Simulation summary

Within DFT-r2SCAN, GdInO3 (space group P63/mmc) is found to have a density of 7.32 g/cm³, an energy above competing phases of 20 meV/atom and a cohesive energy of 5.76 eV/atom.

PbNb6Se8 (space group P-3) was studied in r2SCAN+rVV10, where its density equals 7.61 g/cm³, its energy above competing phases equals 4 meV/atom, its cohesive energy equals 5.31 eV/atom and its states at Fermi level equals 0.16 per eV per atom.

Ti4MoC5 (space group R-3m) was studied in DFT-r2SCAN, where its width of the hyperbolic range of photon energy equals 0.00 eV, its chroma C* equals 3, its lightness L* equals 72, its redness a* equals 1, its yellowness b* equals -3 and its least plasma energy over polarisations equals 3.41 eV.

Within HSE03, Sb₂Se₂Te (space group R3̄m, No. 166) is found to have a theoretical band gap of 0.43 eV.

Within DFT-PBE, AuCrO₂ (space group R3̄m, No. 166) is found to have a largest spin moment on one atom of 2.837 μB.

TlUS₃ (space group Pnma, No. 62) was studied in r2SCAN+rVV10, where its largest atomic moment equals 1.16 μB and its magnetisation equals 0.00 T.

CsI₃ (space group Pnma, No. 62) was studied in DFT-HSE06, where its theoretical band gap equals 2.66 eV. Measurements on it find a band gap of 1.79 eV (single crystal).

CuMnO(PO₄) (space group C2/c, No. 15) was studied in r2SCANh, where its formation energy equals -1.95 eV per atom.

Within r2SCAN+rVV10 with independent particles and HSE06's gap, at long wavelengths, SnF₃ (space group Fm3̄m, No. 225) is found to have a long-wave birefringence by independent particles of 0.000 and a long-wave refractive index by independent particles of 1.55.

Within r2SCAN+rVV10, Ba₃Ir₄Ge₄ (space group I4̄3m, No. 217) is found to have a density of 10.17 g/cm³, a cohesive energy of 5.45 eV/atom and a states at Fermi level of 0.56 per eV per atom.

Within DFT (LDA), CsCl-type LuCd (space group Pm-3m) is found to have a density of states within about 0.2 eV of the Fermi level of 0.833 states/eV per atom and a mean Fermi velocity of 4.248 10⁵ m/s.

NaAsCO (space group R3m, No. 160) was studied in DFT-PBEsol, where its lowest optical phonon at the zone centre (negative if imaginary) equals 10.60 cm⁻¹, its mean electronic relative permittivity equals 2.587, its long-wavelength refractive index (mean over directions) equals 1.608 and its birefringence (extraordinary less ordinary index) equals 0.152.

Within optB86b-vdW, PbHgF4 (space group I41/amd) is found to have a density of 8.44 g/cm³ and an energy above competing phases of -3 meV/atom.

YAlN₂ (space group P4/nmm, No. 129) was studied in SCAN (remark: doubtful), where its electron effective mass equals 0.28 electron masses.

greenockite (CdS) was studied in AM05, where its volume equals 25.1 Å³ per atom. In experiments on it, the volume is 25.12 Å³/atom (diffraction).

KHgBi (space group P6̄m2, No. 187) was studied in DFT (LDA), where its density equals 7.09 g/cm³ and its states at Fermi level equals 0.075 per eV per atom.